First-principles data

formula  symmetry  system  functional  remark  result  expt.
K<sub>2</sub>PdC<sub>2</sub>  P-3m1  -  HSE06@PBE  -  computed VBM–CBM gap 2.31 eV  optical gap 2.55 eV (at the absorption edge's inflection point, at an unstated temperature, by diffuse reflectance, on a powder)
Li<sub>6</sub>B<sub>5</sub>C<sub>7</sub>  P-62m  -  PBE  -  ΔH<sub>f</sub> -0.31 eV per atom  -
LiIrPb  Pnma  -  r2SCAN  -  ΔH<sub>f</sub> -0.07 eV per atom  -
2H-elemental silicon  -  +0.75% shear strain between [1-100] and [11-20]  GFN1-xTB (tight binding)  -  softest optical mode frequency at q = 0 (negative if unstable) 90.31 cm⁻¹  -
Pt3Co/Ir(111) at +2% strain  -  -  Ours   (PBE)  -  d-band center relative to the Fermi level -2.57 eV; minimum energy change for swapping with a second-layer atom -0.11 eV; signed deviation of OH from the scaling relation 0.07 eV; η(ORR) 1.05 V; overpotential for HER 0.26 V  -
Pb2OS  P21/m  -  HSE06  -  computed direct gap E<sub>g</sub>^dir 1.60 eV  -
Mg2AlNbO6  R32  -  r2SCAN  -  density ρ 4.31 g cm⁻³; energy above the convex hull of competing phases 78 meV per atom; atomisation energy per atom 6.06 eV per atom  -
SnSi3  Fmm2  +0.5% biaxial strain in the (001) plane  MACE-MPA-0 (machine-learned potential)  -  strain energy per atom 0.352 meV per atom; ⟨σ<sub>∥</sub>⟩ (tension positive) 0.446 GPa  -
A7 elemental antimony  -  -2.25% biaxial strain in the (10-10) plane  r2SCAN  -  computed VBM–CBM gap 0.00 eV  unstrained Sb (amorphous): band gap 0.1 eV
FeBe<sub>4</sub>Si  F-43m  -  r2SCAN  -  magnetization M 0.00 μB per atom  -
ordered GeS<sub>0.5</sub>Se<sub>0.5</sub>  Pmc2<sub>1</sub>  sheet, 2 layers  optB86b-vdW  doubtful: it includes the strain energy of another functional's geometry  cleaving energy 0.58 J/m²  -
Cu2O2S  I-4  -  r2SCAN+D4  -  density ρ 4.49 g cm⁻³  -
ordered Hf<sub>0.8</sub>Zr<sub>0.2</sub>O<sub>2</sub>  R-3m  -  r2SCAN  -  modulus of elasticity in shear 121 GPa; Young's modulus E 316 GPa  -
iron(III) sulfate fluoride  C2/c  -  r2SCAN+U  -  current spin polarization P (maximized over direction) 0.0 %; largest altermagnetic splitting between spin-up and spin-down bands 0.00 eV; mean altermagnetic spin-splitting energy ⟨ΔE⟩ 0.000 eV; stabilization energy of the best altermagnetic state over the best non-altermagnetic state -5.2 meV per magnetic atom  -
WMo2Se4S2  P3m1  -  r2SCAN+D4, averaged at 300 K  -  direction-averaged hole mass 0.91 mₑ  -
Ti<sub>2</sub>Mo<sub>3</sub>  R-3m  -  optB88-vdW  -  atomic volume 15.9 A^3/atom  -
LiY<sub>2</sub>Si<sub>2</sub>  P4/mbm  -  PBE  -  density ρ 3.73 g cm⁻³; energy above the convex hull of competing phases 48 meV per atom; atomisation energy per atom 4.49 eV per atom; density of states at the Fermi energy 0.63 per eV per atom  -
Cs3GdCl6  P-31c  -  PBE  -  density ρ 2.82 g cm⁻³; energy above the convex hull of competing phases 9 meV per atom; atomisation energy per atom 3.65 eV per atom  Cs3GdCl6 (phase not stated): density 3.56 g/cm³
BaZrWO<sub>6</sub>  P6<sub>3</sub>22  -  r2SCAN  -  density ρ 5.90 g cm⁻³; energy above the convex hull of competing phases 89 meV per atom; atomisation energy per atom 6.71 eV per atom  -
CsBe<sub>3</sub>SeI<sub>5</sub>  C222<sub>1</sub>  -  r2SCAN+rVV10  -  ΔH<sub>f</sub> -0.92 eV per atom  -
RbGaSb<sub>2</sub>  Cc  -  r2SCAN+rVV10  -  atomic volume 35.0 A^3/atom  -
ScPd<sub>2</sub>  Immm  -  r2SCAN  -  density ρ 8.57 g cm⁻³; atomisation energy per atom 4.88 eV per atom; density of states at the Fermi energy 0.51 per eV per atom  -
ZnGaAlSe<sub>4</sub>  I-4  -  PBEsol  -  ε<sub>s</sub> 10.0  -
hexagonal close-packed metallic silver  -  +1% uniaxial strain along [1-100]  SCC-DFTB (tight binding)  without LO-TO splitting  highest optical phonon frequency at Γ 105 cm⁻¹  -
KLiTa2O6  R3m  -  PBE  -  softest optical mode frequency at q = 0 (negative if unstable) -236.2 cm⁻¹  -
U2BeC2  I4/mmm  -  r2SCAN  -  atomic volume 13.8 A^3/atom  -
BiCu<sub>2</sub>O<sub>4</sub>  I4<sub>1</sub>/a  -  PBE  -  density ρ 7.90 g cm⁻³; energy above the convex hull of competing phases -23 meV per atom; atomisation energy per atom 3.94 eV per atom; density of states at the Fermi energy 0.53 per eV per atom  -
half-Heusler titanium nickel stannide  F-43m  -  PW91  -  computed lowest direct bandgap 1.188 eV  -
magnesium carbodiimide  R-3m  +2.4% biaxial strain in the (0001) plane  GW (G0W0 from PBE)  -  computed lowest direct bandgap 6.403 eV  -
B2 NiAl  Pm-3m  -  LDA  -  c<sub>44</sub> 132.7 GPa; Poisson's ratio (Hill) 0.305; longitudinal acoustic velocity (polycrystalline average) 6.889 km/s; polycrystalline shear wave velocity 3.649 km/s; θ<sub>D</sub> from elastic constants 539.1 K  C44 112.1 GPa (B2), Poisson's ratio 0.313 (polycrystal, 295 K)
Ca<sub>2</sub>AgSi<sub>3</sub>  Fmmm  -  r2SCAN  -  density ρ 3.51 g cm⁻³; energy above the convex hull of competing phases -80 meV per atom; atomisation energy per atom 4.02 eV per atom; density of states at the Fermi energy 0.13 per eV per atom  -
Li<sub>2</sub>ZnGe  P6<sub>3</sub>/mmc  -  r2SCAN+rVV10  -  magnetization M 0.00 μB per atom  -